First-principles data

- Cd3Sn3WO12 (space group R3): r2SCAN lattice parameter along the a axis 9.480 Å, c-axis length 8.972 Å
- Hf4ScGaN2 (space group P-6m2): r2SCAN lattice parameter along the a axis 3.222 Å, c-axis length 14.63 Å, mass per unit volume 10.81 g/cm³, mean nearest-neighbour distance 2.438 Å, min. Hf–1NN distance 2.220 Å, largest Hf–ligand distance in the first coordination shell 2.270 Å
- Cu2NiSn (space group Fm-3m): BEEF-vdW lattice parameter along the a axis 6.126 Å; vs experiment: a = 5.958 Å (Cu2MnAl type)
- K2TaNbO6 (space group Cm): PBEsol lattice parameter along the a axis 5.661 Å, b 5.655 Å, c-axis length 7.967 Å, mass per unit volume 5.835 g/cm³, mean nearest-neighbour distance 2.107 Å, conventional-cell β 90.02 deg
- InMgSb (space group R3m), -1.2% biaxial strain in the (0001) plane: r2SCAN lattice parameter along the a axis 4.393 Å, c-axis length 29.46 Å, mass per unit volume 5.280 g/cm³, mean nearest-neighbour distance 2.955 Å, min. Sb–1NN distance 2.923 Å, largest Sb–ligand distance in the first coordination shell 3.237 Å
- Pt4Ni4Ga (space group I4/mmm): r2SCAN lattice parameter along the a axis 7.846 Å, c-axis length 3.827 Å, mass per unit volume 15.29 g/cm³, mean nearest-neighbour distance 2.532 Å
- strontium stannate (SrSnO3) (space group R-3c): PBEsol lattice parameter along the a axis 5.754 Å, c-axis length 13.85 Å, mass per unit volume 6.380 g/cm³, mean nearest-neighbour distance 2.145 Å, average bond length from Sr to its 3 closest atoms 2.488 Å; vs experiment: SrSnO3 (orthorhombic, Pnma): density = 6.56 g/cm³ (powder, X-ray density)
- Cs3Bi2Br9 (space group P-3m1): LAK lattice parameter along the a axis 8.010 Å, c-axis length 9.965 Å; vs experiment: a = 7.967, c = 9.842 Å (layered vacancy-ordered perovskite, 300 K, powder XRD)
- AgGaTe2 (space group I-42d), -0.75% uniaxial strain along [110]: HSE06 lattice parameter along the a axis 6.355 Å, c-axis length 12.20 Å, mass per unit volume 5.833 g/cm³, mean nearest-neighbour distance 2.678 Å, min. Te–1NN distance 2.640 Å, largest Te–ligand distance in the first coordination shell 2.797 Å; vs experiment: unstrained AgGaTe2 (chalcopyrite, I-42d): a = 6.301, c = 11.96 Å (298 K), density = 6.05 g/cm³ (X-ray)
- Ba2IrZnO6 (space group Fm-3m): HSE06 (remark: not the ground state) lattice parameter along the a axis 8.087 Å, mass per unit volume 7.890 g/cm³, mean nearest-neighbour distance 2.130 Å, min. Ir–1NN distance 1.923 Å, largest Ir–ligand distance in the first coordination shell 1.923 Å
- W (space group Pm-3n): r2SCAN lattice parameter along the a axis 5.053 Å, mass per unit volume 18.92 g/cm³, mean nearest-neighbour distance 2.601 Å, shortest interatomic distance involving W 2.527 Å; vs experiment: a = 5.051 Å (β-W (A15)), density = 19.1 g/cm³ (β (A15, Cr3Si type), pycnometric)
- In5AsAlP7 (space group R3m), -3% equibiaxial strain in (0001): r2SCAN lattice parameter along the a axis 4.066 Å, c-axis length 68.79 Å, mass per unit volume 4.516 g/cm³, mean nearest-neighbour distance 2.453 Å, min. As–1NN distance 2.326 Å, largest As–ligand distance in the first coordination shell 2.359 Å
- chalcopyrite manganese germanium diarsenide: LAK lattice parameter along the a axis 5.928 Å, c-axis length 11.333 Å
- Rb2NaAsF6 (space group Fm-3m), Mg substituting for Na, 1 in 4: r2SCAN lattice parameter along the a axis 8.617 Å, doped-site bond distance d_avg, averaged over the 6 nearest neighbours 1.992 Å, atomic volume change ΔΩ/Ω_0 -0.410 %
- HfZr2S3Se3 (space group P3m1): r²SCAN+D3(BJ) lattice parameter along the a axis 3.715 Å, c-axis length 18.06 Å, mass per unit volume 5.337 g/cm³, mean nearest-neighbour distance 2.597 Å
- SrZnAsH (space group P3m1): r2SCAN lattice parameter along the a axis 4.212 Å, c-axis length 4.841 Å, mass per unit volume 5.111 g/cm³, mean nearest-neighbour distance 2.098 Å